Experimental results

As2PbS4 (Pnma, Z = 4, diffraction) by measurement -> volume of the conventional unit cell 648.6 Å³
BaCu2Si2O7 (Pnma, Z = 4, diffraction) by measurement -> volume of the conventional unit cell 623.3 Å³
TlCl (Pm-3m, 2 atoms per cell, single crystal) by measurement -> volume of the conventional unit cell 56.85 Å³
Sr (β, hP2, P63/mmc, 2 atoms per cell, above 213 °C) by measurement -> volume of the conventional unit cell 111.8 Å³